Computed values

| Formula | Space group | System | Theory | Remark | Result | experiment |
|---|---|---|---|---|---|---|
| Cr3Si | Pm-3n | - | PBEsol | - | Poisson's ratio (Voigt–Reuss–Hill average) 0.242; vL (polycrystal) 8.466 km/s; vt (polycrystal) 4.941 km/s; Debye temperature derived from elastic moduli 731.0 K | Poisson's ratio 0.286; Cr3Si (Pm-3n): Debye temperature 439 K (film, Bloch-Grüneisen fit with parallel resistor, resistivity fit) |
| GdNa3F6 | P21/c | - | r2SCAN+rVV10 | the magnetic order is undecided | largest atom-resolved magnetic moment 6.83 μ_B; Js 0.58 T; energy by which FM order is favored over the best competing order 0.0 meV per magnetic atom | - |
| Ru2GeTi | P4/mmm | - | LDA | doubtful | N(E) within ~0.2 eV of EF 0.283 states/eV per atom | - |
| NaB4F13 | P1 | - | r2SCAN | - | mean atomic volume 13 Å³/atom | - |
| wurtzite AlSb | - | - | PBEsol | doubtful | ⟨ε∞⟩ 11.69 | AlSb (zincblende, F-43m): electronic permittivity 10.24 (from refractive index) |
| BeO | F-43m | temperature: 300 | Boltzmann equation in PBEsol | - | directionally averaged lattice thermal conductivity κl at 300 K from the phonon BTE with PBEsol force constants 426.17 W m⁻¹ K⁻¹; smallest eigenvalue of κ_lat (PBEsol, phonon BTE, T = 300 K) 426.17 W m⁻¹ K⁻¹; κL,max/κL,min at 300 K from the PBEsol phonon BTE 1.00; PBEsol-BTE average phonon linewidth normalized by frequency at 300 K 0.2 %; coherence fraction κC/κL at 300 K (PBEsol, BTE) 0.0 % | BeO (alpha, P63mc): thermal conductivity 2.72 W/(cm K) (300 K) |
| BeSO4 | I-4 | - | PBEsol | - | Hill shear modulus 33.32 GPa; VRH-averaged elastic modulus E 74.03 GPa; C11 80.99 GPa; C12 -22.34 GPa; C13 24.92 GPa | - |
| TaTiCo6 | P-6m2 | - | PBEsol | - | C44 114.1 GPa; Poisson's ratio (Voigt–Reuss–Hill average) 0.292; vL (polycrystal) 6.279 km/s; vt (polycrystal) 3.402 km/s; Debye temperature derived from elastic moduli 503.6 K | - |
| RhO2H | Pnnm | - | r2SCAN+D4 | - | D_calc 6.96 g/cc | - |
| FeAl2Cl8 | C2/m | - | r2SCAN+rVV10 | - | D_calc 2.37 g/cc; cohesive energy 3.72 eV per atom | - |
| rutile OsO2 | - | - | PBEsol | - | N(E) within ~0.2 eV of EF 0.482 states/eV per atom; Hill shear modulus 94.76 GPa; VRH-averaged elastic modulus E 258.3 GPa; C11 332.9 GPa; C12 298.8 GPa; C13 240.1 GPa | - |
| RaSiCl6 | R-3m | - | LDA | - | R(58.4 nm) from TDDFT 13.9 %; R(30.4 nm) from TDDFT 0.40 %; TD-DFT optical penetration depth δp at λ = 58.4 nm 9.1 nm; TD-DFT optical penetration depth δp at λ = 30.4 nm 202.6 nm; 1/e absorption depth at 30.4 nm normalised to that at 58.4 nm 22.3 | - |
| Ag5Pd4Pr | P4/mmm | - | PBEsol | - | resistivity of a square wire of width 8 nm at 300 K 19.5 uOhm cm | - |
| LiTiVO4 | Imma | - | HSE06 | - | calculated bandgap energy 2.1 eV | - |
| A15 Nb3Sb | - | uniaxially strained by -3.6% along [001] | PBEsol | - | ρph(300 K) in the ab plane 63.22 uOhm cm; phonon-induced electrical resistivity in the c direction at 300 K 53.46 uOhm cm; e-ph coupling constant 0.357; electron mean free path (EMFP) at 300 K 6.063 nm | unstrained Nb3Sb (Pm-3n): resistivity 72 μΩ cm (single crystal, 300 K, four-probe ac), electron–phonon coupling constant 0.3 (polycrystal, by McMillan's formula, McMillan equation) |
| orthorhombic CoTe2 | Pnnm | - | r2SCAN+rVV10 | - | D_calc 7.90 g/cc; formation energy ΔEcp relative to the most competing phases -39 meV/atom; cohesive energy 3.53 eV per atom; total DOS at the Fermi energy 0.26 per eV per atom | density 8 g/cm³ (marcasite, from X-ray cell), cohesive energy 3.1 eV per atom (marcasite, atomization enthalpy at 298 K, emf cell) |